Computed values

cubic dimagnesium carbide (Mg2C) [No. 225], (111) face, top layer Mg, then C, from the bulk band edges; DFT-HSE06; surface electron affinity: 1.8 eV
rhombohedral BaTa2As2O11 [No. 166], biaxial ε_∥ = +2.4%, (11-20) plane; DFT-r2SCAN; lowest optical phonon at the zone centre (negative if imaginary): -75.78 cm⁻¹; mean electronic relative permittivity: 3.544; long-wavelength refractive index (mean over directions): 1.883
cubic Rb3P6N11 [No. 213]; DFT-r2SCAN; specific heat at 300 K: 0.503 J/(g K)
tetragonal KCo2S2 [No. 139]; DFT-HSE06; calculated band gap: 0.0 eV
tetragonal ordered Mg0.5Cd0.25Zn0.25O [No. 115]; DFT-PBEsol; static dielectric constant: 8
NiW8 [I4/mmm]; MACE-MPA-0 (machine-learned potential); lowest optical phonon at the zone centre (negative if imaginary): 82.86 cm⁻¹
monoclinic Li4RaB2N4 [No. 15]; DFT-r2SCAN; field gradient Vzz (Ra): -28.7 ×10²¹ V/m²; field gradient's asymmetry (Ra): 0.02; field gradient Vzz (B): -3.56 ×10²¹ V/m²; field gradient's asymmetry (B): 0.02; quadrupole coupling size (B): 3.49 MHz; highest NQR line (B): 1.75 MHz
CaCN2 (01-12) [R-3m]/AlP (100) [F-43m]; r2SCAN+rVV10 with HSE06 band edges; valence offset (film less substrate): -1.63 eV; conduction offset (film less substrate): 0.96 eV
orthorhombic Hf4Ru3Pd [No. 47]; DFT-r2SCAN; mean interband ε2 from 800 to 2500 nm: 30
tetragonal Nb4BBi2 [No. 87]; DFT-r2SCAN; bulk modulus: 111 GPa
hexagonal UCoGe [No. 194]; DFT-r2SCAN; calculated band gap with spin-orbit coupling: 0.00 eV [measured: UCoGe (Pnma): band gap 0 eV (a metal, no gap)]
LaTa3O9 [C2/m], Ti on Ta's site, site 4i at 0.42 0 0.26, in the growth that favours it most; r2SCAN with HSE06 band edges; formation energy with Fermi level at valence band top (charge -1): 2.81 eV; formation energy with Fermi level at valence band top (charge -2): 6.84 eV
Zn2SSe [I-42d], +1% biaxial strain in the (110) plane; DFT-r2SCAN; volume: 21 Å³ per atom
MoN (11-20) [P63mc] deposited on Ba3P2O8 (0001) [R-3m]; r2SCAN+rVV10 with HSE06 band edges (remark: this method failed a lab check: a barrier's change between two metals on one substrate); electron barrier: 2.07 eV; hole barrier: 4.98 eV
CrSI [Pmmn]; DFT-HSE06; calculated least direct gap: 1.53 eV; calculated band gap with spin-orbit coupling: 1.25 eV
monoclinic CuTa2S6 [No. 12]; r2SCAN+rVV10; sizes of spin moments (with spin-orbit coupling, Cu): 0.17 μB
tetragonal RbLi2CrO4 [No. 121], ferromagnetic (110) sheets with alternating magnetization; LDA+U; largest spin moment on one atom: 1.015 μB
monoclinic Cs2Hg3I8 [No. 8]; RPBE (remark: it relaxed far from the starting structure); formation energy: -0.7 eV per atom
cubic SrCu4Bi [No. 216]; DFT-r2SCAN; nearest neighbours (Cu–Cu): 2.65 Å; nearest neighbours (Cu–Bi): 3.12 Å; nearest neighbours (Sr–Cu): 3.12 Å
weberite-type Ag2MgInF7, electrons; r2SCAN with spin–orbit coupling; Seebeck coefficient at 300 K (doping 1e+18 per cm³): -410 μV/K; Seebeck coefficient at 300 K (doping 1e+19 per cm³): -218 μV/K; Seebeck coefficient at 300 K (doping 1e+20 per cm³): -71 μV/K
orthorhombic Pr2Ni2Sn [No. 71], (101) face, top layer Sn, then Pr and, on the other side, top layer Pr, then 2 Ni; DFT-r2SCAN; mean surface energy: 1.29 J/m²; mean tensile surface stress averaged over directions: 1.3 N/m
rhombohedral ordered Mg0.5Hg0.5O [No. 166], Hg self-interstitial (Hg_i); r2SCAN with HSE06 band edges; emission width at 300 K (hole capture at charge +1): 0.46 eV
orthorhombic Y4SnCSb [No. 63]; DFT-r2SCAN; reflectance (450 nm): 38 %; reflectance (550 nm): 41 %; reflectance (633 nm): 39 %; reflectance (650 nm): 38 %
monoclinic Ag4C2S3O3 [No. 6]; BEEF-vdW (remark: doubtful: it relaxed to a cell whose proportions differ from the given one's by over 8%); volume: 20 Å³ per atom